DFT results

| crystal | space group | expt. | method | result |
|---|---|---|---|---|
| Pd₃Se₂ | R32 | - | r²SCAN | vibrational Helmholtz energy A_vib at 50 K 26 meV/atom; vibrational Helmholtz energy A_vib at 100 K 21 meV/atom; vibrational Helmholtz energy A_vib at 200 K -1 meV/atom; vibrational Helmholtz energy A_vib at 298 K -34 meV/atom; vibrational Helmholtz energy A_vib at 600 K -180 meV/atom; vibrational Helmholtz energy A_vib at 1000 K -432 meV/atom |
| cubic NiAl(110) on top of orthorhombic CaBr₂(110) | - | - | r2SCAN+rVV10 | minimum atom–atom distance between film and substrate 2.77 Å; interface dipole 0.402 eV |
| Ta3AlC2 | P63/mmc | volume = 13.18 Å³/atom (293 K, diffraction) | r²SCAN | V/N 13.2 Å3/atom |
| CaMn4Sn6 | I-42m | - | r²SCAN | number of electrons in occupied 3d states per Mn atom 5.8; centroid of the occupied Mn 3d PDOS (EF = 0) -2.79 eV; number of electrons in occupied 5s states per Sn atom 1.6; centroid of the occupied Sn 5s PDOS (EF = 0) -7.51 eV; number of electrons in occupied 5p states per Sn atom 2.9; centroid of the occupied Sn 5p PDOS (EF = 0) -3.13 eV |